We ran r2SCAN meta-GGA on monoclinic La2C2Se (C2/c) and found that its reflectance (450 nm) is 15 %, its reflectance (550 nm) is 33 %, its reflectance (633 nm) is 56 % and its reflectance (650 nm) is 57 %.
We ran r2SCAN+rVV10 on amorphous Al2O3–La2O3–TiO2 (75.2 mol% Al2O3, 15.2 mol% La2O3, 9.5 mol% TiO2) (remark: a learned potential made the glass) and found that its density is 3.94 g/cm³.
When Pt2AuAl2 (P4/mbm) is calculated with r2SCAN meta-GGA, the resistivity times mean free path along worst axis is 20.4 ×10⁻¹⁶ Ω m².
When a Fe_Al center in rhombohedral CdAlAsSe (R3m) is calculated with r2SCAN+rVV10 with HSE06 band edges, the transition level above valence band (0/-1) is 1.29 eV and the transition level below conduction band (0/-1) is 0.71 eV.
We ran r2SCAN + SOC on orthorhombic ThVB4 (Cmmm) and found that its orbital moments (spins along a, V) is -0.036 μB and its orbital moments (spins along b, V) is -0.026 μB.
When monoclinic C7H5CdN3S2 (P21/c) is calculated with r2SCAN+rVV10, the energy above hull is 251 meV/atom, the cohesive energy is 4.85 eV/atom and the density is 2.18 g/cm³.
When the (11-20) surface of rhombohedral Ti3W13 (R-3m) is calculated with r2SCAN meta-GGA, the surface energy is 3.23 J/m2.
When hexagonal LaPdZn3 (P63/mmc) is calculated with r2SCAN meta-GGA, the unscreened plasma energy of free electrons is 3.41 eV, the lowest plasmon is 12.15 eV, the plasmonic quality −ε1/ε2 at 633 nm is 0.40, the sunlight absorbed by an opaque piece is 37 %, the daylight through a 10 nm film is 28 % and the width of hyperbolic range is 0.00 eV.
When La6InTe5 (C2/m) is calculated with r2SCAN+rVV10, the elastic constant (C44) is 48.5 GPa, the elastic constant (C55) is 48.5 GPa, the elastic constant (C66) is 31.6 GPa, the elastic constant (C15) is -23.6 GPa, the elastic constant (C25) is 23.2 GPa and the elastic constant (C35) is 0.2 GPa.
We ran r2SCAN meta-GGA on orthorhombic KLiSO4 (Pna21) and found that its volume is 13.9 Å³/atom. As measured, KLiSO4 (P63) has a volume of 14.12 Å³/atom (diffraction).
When Ru2GaAl (P4/mmm) is calculated with r2SCAN meta-GGA, the colour CIELAB (L*) is 60, the colour CIELAB (a*) is 17, the colour CIELAB (b*) is -14 and the colour CIELAB (C*) is 22.
We ran r2SCAN meta-GGA on rock-salt NaCl (Fm-3m) and found that its TO phonon at Γ is 174 cm⁻¹. When NaCl (Fm-3m) is measured, the zone-centre TO phonon is 164.6 cm⁻¹.